Computed values

Compound	Symmetry	Case	Method	Remark	Result	observed
Y2TlAg	Fm-3m	-	PET-OMAD-S (machine-learned potential)	-	mean linear thermal expansion coefficient at 300 K 16.35 10⁻⁶/K; mean Grüneisen parameter at 300 K 1.903; heat capacity at constant pressure at 300 K 100.68 J/(mol K); entropy at 298.15 K 194.20 J/(mol K)	-
B1 KBr	-	-	PBEsol	-	mean linear thermal expansion coefficient at 300 K 39.66 10⁻⁶/K; mean Grüneisen parameter at 300 K 1.597; heat capacity at constant pressure at 300 K 51.84 J/(mol K); entropy at 298.15 K 96.30 J/(mol K)	linear thermal expansion coefficient = 40.5 10⁻⁶/K, Grüneisen parameter = 1.49 (283 K), heat capacity = 52.3 J/(mol K) (298 K), standard entropy = 95.9 J/(mol K) (298 K)
NaLiS	F-43m	-	PBEsol	-	mean linear thermal expansion coefficient at 300 K 28.05 10⁻⁶/K; heat capacity at constant pressure at 300 K 70.56 J/(mol K); entropy at 298.15 K 82.89 J/(mol K)	-
RbKTe	F-43m	-	PET-OMAD-S (machine-learned potential)	-	mean linear thermal expansion coefficient at 300 K 28.57 10⁻⁶/K; mean Grüneisen parameter at 300 K 1.224; heat capacity at constant pressure at 300 K 76.26 J/(mol K); entropy at 298.15 K 156.24 J/(mol K)	-
Al2SbP	P-4m2	-	PBEsol	-	mean linear thermal expansion coefficient at 300 K 3.733 10⁻⁶/K; mean Grüneisen parameter at 300 K 0.508; heat capacity at constant pressure at 300 K 87.72 J/(mol K); entropy at 298.15 K 109.56 J/(mol K)	-
NaCl-type YAs	-	-	PET-OMAD-S (machine-learned potential)	-	mean linear thermal expansion coefficient at 300 K 8.859 10⁻⁶/K; mean Grüneisen parameter at 300 K 1.362; heat capacity at constant pressure at 300 K 48.10 J/(mol K); entropy at 298.15 K 68.22 J/(mol K)	-
B2 TiRu	Pm-3m	-	PBEsol	-	mean linear thermal expansion coefficient at 300 K 6.391 10⁻⁶/K; mean Grüneisen parameter at 300 K 1.673; heat capacity at constant pressure at 300 K 46.16 J/(mol K); entropy at 298.15 K 52.40 J/(mol K)	-
Pb	Fm-3m	-	PBEsol	-	mean linear thermal expansion coefficient at 300 K 23.63 10⁻⁶/K; mean Grüneisen parameter at 300 K 2.385; heat capacity at constant pressure at 300 K 26.46 J/(mol K); entropy at 298.15 K 62.13 J/(mol K)	linear thermal expansion coefficient = 28.8 10⁻⁶/K (moderate temperatures, up to 400 F), Grüneisen parameter = 2.65 (298 K, from compiled expansion), heat capacity = 26.4 J/(mol K) (298.15 K, evaluated compilation), standard entropy = 65 J/(mol K) (cubic, 298 K)
CaCdO2	P4/mmm	-	PBEsol	-	mean linear thermal expansion coefficient at 300 K 12.50 10⁻⁶/K; mean Grüneisen parameter at 300 K 1.774; heat capacity at constant pressure at 300 K 88.44 J/(mol K); entropy at 298.15 K 97.52 J/(mol K)	-
cubic ScN	-	-	PBEsol	-	mean linear thermal expansion coefficient at 300 K 7.637 10⁻⁶/K; mean Grüneisen parameter at 300 K 1.754; heat capacity at constant pressure at 300 K 38.04 J/(mol K); entropy at 298.15 K 29.54 J/(mol K)	linear thermal expansion coefficient = 8.4 10⁻⁶/K (face-centred cubic, 293 to 1343 K), heat capacity = 37.1 J/(mol K) (298.15 K), standard entropy = 7.1 cal/(mol K) (298 K)
antifluorite Na2S	Fm-3m	-	PET-OMAD-S (machine-learned potential)	-	mean linear thermal expansion coefficient at 300 K 32.15 10⁻⁶/K; mean Grüneisen parameter at 300 K 1.609; heat capacity at constant pressure at 300 K 73.98 J/(mol K); entropy at 298.15 K 97.59 J/(mol K)	heat capacity = 79.45 J/(mol K) (298 K), standard entropy = 23.4 cal/(mol K) (298 K)
Mg4AgAu3	Im-3m	-	PET-OMAD-S (machine-learned potential)	-	mean linear thermal expansion coefficient at 300 K 21.36 10⁻⁶/K; mean Grüneisen parameter at 300 K 2.293; heat capacity at constant pressure at 300 K 197.20 J/(mol K); entropy at 298.15 K 315.28 J/(mol K)	-
cubic ZnSe	-	-	PBEsol	-	mean linear thermal expansion coefficient at 300 K 7.383 10⁻⁶/K; mean Grüneisen parameter at 300 K 0.828; heat capacity at constant pressure at 300 K 47.54 J/(mol K); entropy at 298.15 K 72.28 J/(mol K)	linear thermal expansion coefficient = 7.1 10⁻⁶/K (300 K), Grüneisen parameter = 0 (zincblende, low-temperature limit, from thermal expansion), heat capacity = 49 J/(mol K) (sphalerite), standard entropy = 16.8 cal/(mol K) (298 K)
ordered MgSe0.75S0.25	Pm-3m	-	PET-OMAD-S (machine-learned potential)	-	mean linear thermal expansion coefficient at 300 K 17.37 10⁻⁶/K; mean Grüneisen parameter at 300 K 1.751; heat capacity at constant pressure at 300 K 48.04 J/(mol K); entropy at 298.15 K 64.04 J/(mol K)	-
NaInS2	C2/m	-	PET-OMAD-S (machine-learned potential)	-	mean linear thermal expansion coefficient at 300 K 21.85 10⁻⁶/K; mean Grüneisen parameter at 300 K 1.639; heat capacity at constant pressure at 300 K 96.56 J/(mol K); entropy at 298.15 K 131.12 J/(mol K)	-
rocksalt RbI	Fm-3m	-	PBEsol	-	mean linear thermal expansion coefficient at 300 K 41.64 10⁻⁶/K; mean Grüneisen parameter at 300 K 1.625; heat capacity at constant pressure at 300 K 52.56 J/(mol K); entropy at 298.15 K 118.26 J/(mol K)	linear thermal expansion coefficient = 39 10⁻⁶/K (rocksalt, 293 K), Grüneisen parameter = 1.51 (NaCl structure, 298 K, thermodynamic), heat capacity = 12.5 cal/(mol K) (298 K), standard entropy = 118 J/(mol K) (cubic, 298 K)
rocksalt NaF	Fm-3m	at 6 GPa	PET-OMAD-S (machine-learned potential)	-	mean linear thermal expansion coefficient at 300 K 21.75 10⁻⁶/K; mean Grüneisen parameter at 300 K 1.496; heat capacity at constant pressure at 300 K 45.04 J/(mol K); entropy at 298.15 K 45.26 J/(mol K)	NaF (Fm-3m) at ambient pressure: Grüneisen parameter = 1.57 (expansion), heat capacity = 46.8 J/(mol K) (298 K); NaF (NaCl type, Fm-3m) at ambient pressure: linear thermal expansion coefficient = 36 10⁻⁶/K; NaF (villiaumite, Fm-3m) at ambient pressure: standard entropy = 51.3 J/(mol K)
LiH	Fm-3m	at 5 GPa	PBEsol	doubtful	mean linear thermal expansion coefficient at 300 K 17.24 10⁻⁶/K; mean Grüneisen parameter at 300 K 0.984; heat capacity at constant pressure at 300 K 24.40 J/(mol K); entropy at 298.15 K 15.158 J/(mol K)	LiH (Fm-3m) at ambient pressure: heat capacity = 27.9 J/(mol K) (298.15 K), standard entropy = 20 J/(mol K) (298.15 K, evaluated compilation); LiH (NaCl type, Fm-3m) at ambient pressure: linear thermal expansion coefficient = 36.1 10⁻⁶/K (293 K, true coefficient, dilatometry)
rocksalt CaSe	Fm-3m	-	LDA	-	mean linear thermal expansion coefficient at 300 K 13.61 10⁻⁶/K; mean Grüneisen parameter at 300 K 1.451; heat capacity at constant pressure at 300 K 48.20 J/(mol K); entropy at 298.15 K 67.72 J/(mol K)	heat capacity = 48.1 J/(mol K) (B1, 298.15 K), standard entropy = 69.9 J/(mol K) (B1, 298 K)
ordered Al0.5Ga0.5Sb	P-4m2	-	PET-OMAD-S (machine-learned potential)	-	mean linear thermal expansion coefficient at 300 K 5.410 10⁻⁶/K; mean Grüneisen parameter at 300 K 0.592; heat capacity at constant pressure at 300 K 46.72 J/(mol K); entropy at 298.15 K 71.84 J/(mol K)	-
Co2HfSi2	I4/mmm	-	PBEsol	-	mean linear thermal expansion coefficient at 300 K 7.556 10⁻⁶/K; mean Grüneisen parameter at 300 K 1.699; heat capacity at constant pressure at 300 K 108.80 J/(mol K); entropy at 298.15 K 120.15 J/(mol K)	-
Ta3Mo	Fm-3m	-	PBEsol	-	mean linear thermal expansion coefficient at 300 K 6.256 10⁻⁶/K; mean Grüneisen parameter at 300 K 1.758; heat capacity at constant pressure at 300 K 99.60 J/(mol K); entropy at 298.15 K 146.48 J/(mol K)	-
B1 LiCl	-	-	PET-OMAD-S (machine-learned potential)	-	mean linear thermal expansion coefficient at 300 K 46.16 10⁻⁶/K; mean Grüneisen parameter at 300 K 2.054; heat capacity at constant pressure at 300 K 49.86 J/(mol K); entropy at 298.15 K 58.04 J/(mol K)	linear thermal expansion coefficient = 43 10⁻⁶/K (273 K), Grüneisen parameter = 1.52 (298 K, thermal expansion), heat capacity = 48.1 J/(mol K) (300 K), standard entropy = 59.3 J/(mol K) (cubic, 298 K)
ordered Ta0.25Nb0.75	Fm-3m	-	PBEsol	-	mean linear thermal expansion coefficient at 300 K 7.085 10⁻⁶/K; mean Grüneisen parameter at 300 K 1.709; heat capacity at constant pressure at 300 K 25.14 J/(mol K); entropy at 298.15 K 36.91 J/(mol K)	-